Cd₃Zn₂Se₃Te₂ (P1), magnesium at the zinc position (Mg_Zn) (next to 3 Se and 1 Te), on 1 of 6 sublattice sites / r²SCAN / lattice constant a: 4.336 Å / lattice constant b: 6.122 Å / lattice constant c: 11.50 Å / mean distance from the doped site to its 4 nearest neighbours: 2.648 Å / change in volume per atom: 1.005 %
Zr₂W₂N₃ (zirconium tungsten nitride) (C2/m), [100] axis strained uniaxially by -0.8% / r²SCAN / lattice constant a: 10.71 Å / lattice constant b: 3.095 Å / lattice constant c: 5.487 Å / density: 11.39 g/cm³ / mean distance to the nearest neighbour: 2.175 Å / shortest distance from W to its first shell of neighbours: 2.129 Å
Co₃PtPd intermetallic (R3m), spin-paired calculation / r²SCAN / lattice constant a: 2.621 Å / lattice constant c: 30.97 Å / density: 12.94 g/cm³ / mean distance to the nearest neighbour: 2.499 Å
D019 Co3Mo (#194), Na dopant on a Co site, 1 in 18 / GGA-PBEsol / lattice constant a: 5.076 Å / lattice constant c: 4.070 Å / mean distance from the doped site to its 12 nearest neighbours: 2.587 Å / change in volume per atom: 2.280 %
Hg₂Zn₂S₃Te (R3m) / r²SCAN / lattice constant a: 4.083 Å / lattice constant c: 41.11 Å / density: 6.342 g/cm³ / mean distance to the nearest neighbour: 2.446 Å / shortest distance from Zn to its first shell of neighbours: 2.315 Å / longest distance from Zn to its first shell of neighbours: 2.448 Å
BaGa intermetallic (I4/mmm), tin at the gallium position (Sn_Ga), 3.12% Sn substitution / r²SCAN / lattice constant a: 7.461 Å / lattice constant c: 9.338 Å / mean distance from the doped site to its 2 nearest neighbours: 2.829 Å / change in volume per atom: 0.996 %
Ga₅Al₂P₃Sb₄ (R3m), biaxial ε_∥ = +2%, (0001) plane / r²SCAN / lattice constant a: 4.225 Å / lattice constant c: 70.43 Å / density: 4.495 g/cm³ / mean distance to the nearest neighbour: 2.497 Å / shortest distance from Sb to its first shell of neighbours: 2.611 Å / longest distance from Sb to its first shell of neighbours: 2.656 Å
argyrodite-type Ag₇AsS₆ / GGA-PBE / lattice constant a: 10.630 Å; vs experiment: a = 10.475 Å (diffraction)
cubic Laves phase LaIr₂ / DFT-LDA / lattice constant a: 7.590 Å; vs experiment: a = 7.694 Å (single crystal, single-crystal X-ray diffraction)
CsHg intermetallic (P-1) / r²SCAN / lattice constant a: 7.290 Å / lattice constant b: 7.592 Å / lattice constant c: 7.685 Å / density: 5.673 g/cm³ / mean distance to the nearest neighbour: 3.464 Å / shortest distance from Hg to another atom: 3.025 Å; vs experiment: density 5.91 g/cm³ (KHg type, triclinic)
CaAuAg intermetallic (Imm2) / r²SCAN / lattice constant a: 4.633 Å / lattice constant b: 7.155 Å / lattice constant c: 8.173 Å / density: 8.456 g/cm³ / mean distance to the nearest neighbour: 2.882 Å
Sc₂CoAs (scandium cobalt arsenide) (Amm2) / r²SCAN / lattice constant a: 3.883 Å / lattice constant b: 3.596 Å / lattice constant c: 9.922 Å